Simulation summary

With r²SCAN, we obtain for orthorhombic ScRuCuZn (space group Pmmm) a field gradient Vzz (Sc) of 2.41 ×10²¹ V/m², a field gradient's asymmetry (Sc) of 0.48, a quadrupole coupling size (Sc) of 12.8 MHz, a highest NQR line (Sc) of 2.68 MHz, a field gradient Vzz (Ru) of -9.68 ×10²¹ V/m² and a field gradient's asymmetry (Ru) of 0.56.

Calculations on LaMnBiO6 (space group P312) with HSE (remark: not the ground state) yield a lowest optical phonon at the zone centre (negative if imaginary) of 115.8 cm⁻¹.

Calculations on trigonal TiSiC2 (space group P3m1) (P = 3 GPa) with GGA-PBEsol yield a volume of 11.3 Å³ per atom.

With r²SCAN, we obtain for CaMgB2O5 (space group P21/c) a volume of 10.2 Å³ per atom. Experiment gives CaMgB2O5 (P21/c) a volume of 10.21 Å³/atom (diffraction).

Calculations on orthorhombic BiGaS3 (space group Ama2) with r²SCAN and r²SCAN+rVV10 yield a highest polar longitudinal frequency of 399 cm-1.

With r²SCAN, we obtain for monoclinic PtSiSb (space group P21/c) (at a temperature of 300 K) a lattice thermal conductivity within one 100 nm grain (a) of 8.2 W/(m K), a lattice thermal conductivity within one 100 nm grain (b) of 11 W/(m K) and a lattice thermal conductivity within one 100 nm grain (c) of 8.8 W/(m K).

Calculations on tetragonal Co2Pt (space group I4/mmm) with r²SCAN yield a plasma frequency of 7.07 eV, a rms Fermi velocity of 5.62 ×10⁵ m/s, a resistivity times mean free path of 6.77 ×10⁻¹⁶ Ω m², a lowest plasma frequency of 6.43 eV, a highest plasma frequency of 7.37 eV and a resistivity times mean free path along best axis of 5.83 ×10⁻¹⁶ Ω m².

Calculations on trigonal GaAsSiTe (space group P3m1) with GW (G0W0 from HSE06) yield a calculated band gap of 1.05 eV.